DFT results

Q: What does r2SCAN give for Hf4GePN2 in No. 187?
A: The dNN(Hf–N) is 2.26 Å, the dNN(Hf–P) is 2.60 Å and the dNN(Hf–Ge) is 2.82 Å.

As measured, Pd3V (I4/mmm) has a volume of 14.34 Å³/atom (diffraction).
Task: estimate the r2SCAN result for Pd3V in No. 123.
Answer: cell volume per atom 14.4 Å³/atom